formula; space group; functional; remark; formation energy [eV per atom]; observed
strontium lead nickel oxide Sr₃PbNiO₆; R3̄c; r2SCAN+U; -; -2.29; -
cobalt titanium silicide Co₂TiSi; Fm3̄m; r2SCAN; -; -0.69; formation enthalpy = -245.6 kJ/mol (powder, 298 K, high-temperature direct synthesis calorimetry)
Tl₂Ra₂Cu₂HgO₈; I4mm; r2SCAN+U; -; -1.32; -
sodium calcium neptunium bromide NaCaNpBr₆; P3̄1c; r2SCAN+rVV10; -; -1.99; -
Ag2C2O5; P1; r2SCAN; -; -0.94; -
BaHfN2; I-42d; LDA; doubtful: it includes the strain energy of another functional's geometry; -1.57; -
intermetallic CoAg₇; Fmmm; LDA; doubtful: it includes the strain energy of another functional's geometry; 0.23; -
Rb2Sm2PaTe6; C2/m; r2SCAN+rVV10; -; -1.49; -